Computed values

Within DFT (r2SCAN), In$_2$SiO$_5$ in Pnnm (evaluated at temperature T = 600 K) is found to have an intragrain lattice thermal conductivity along a for a grain size of 100 nm of 1.8 W/m-K, an intragranular κ$_{lat}$ along the b axis (grain size 100 nm) of 2.6 W/m-K and a grain-interior phonon thermal conductivity parallel to c at 100 nm grain size of 2.6 W/m-K.

Within DFT (r2SCAN), CeHO in R-3m is found to have a ⟨V$_{Bader}$⟩(Ce) of 19.0 Å³, a ⟨V$_{Bader}$⟩(O) of 14.9 Å³ and a ⟨V$_{Bader}$⟩(H) of 10.8 Å³.

Within DFT (r2SCAN), MgSeO$_3$·2H$_2$O in P2$_1$/c is found to have a G of 27.4 GPa, a Young's modulus of 69.3 GPa, a Poisson ratio of 0.27, a density of 2.92 g/cm³, an incompressibility K of 47.0 GPa and an elastic anisotropy (universal index) of 0.89.

Cr3Si-type V$_3$Pt was studied in DFT (r2SCAN), where its ⟨V$_{Bader}$⟩(V) equals 10.8 Å³ and its ⟨V$_{Bader}$⟩(Pt) equals 22.6 Å³.

HfTaW in Imma was studied in DFT (r2SCAN), where its density of states at the Fermi level with spin-orbit coupling equals 1.10 per eV per atom and its E$_{coh}$ (SOC) equals 7.11 eV per atom.

Within r2SCAN+rVV10 with HSE06 band edges, the X1 oxyorthosilicate-type lanthanum oxyorthosilicate (100)–molybdenum(110) interface is found to have a Schottky barrier Φ$_n$ of 2.19 eV.

IrPtZnGa in Pmmm was studied in DFT (r2SCAN), where its incompressibility equals 220 GPa.

Measurements on MgVO3 (Cmmm) find a volume of 13.88 Å³/atom (diffraction). Within r2SCAN, at 300 K with vibrations, MgVO$_3$ in Cmcm is found to have an equilibrium volume at 300 K (r2SCAN + phonons) of 13.96 Å³/atom.

BaTiV2O8 in P-3m1 was studied in DFT-PBEsol, where its mean atomic volume equals 15.3 Å³/atom.

Cd$_3$SeF$_4$ in Cc was studied in hybrid DFT (HSE06), where its theoretical minimum direct energy gap equals 2.96 eV and its theoretical E$_g$ (with SOC) equals 2.84 eV.

Within r2SCAN+rVV10, a (1 0 -1) slab of hafnium triselenide (HfSe$_3$) in P2$_1$/m (terminated by half a layer of Se, with Hf, half a layer of Se and Se beneath, from the bulk band edges) is found to have a surface IP of 5.26 eV.

Ti$_4$Nb$_3$Mo$_4$ in C2/m was studied in DFT (r2SCAN), where its distance between the nearest niobium and molybdenum atoms equals 2.69 Å and its distance between the nearest titanium and molybdenum atoms equals 2.71 Å.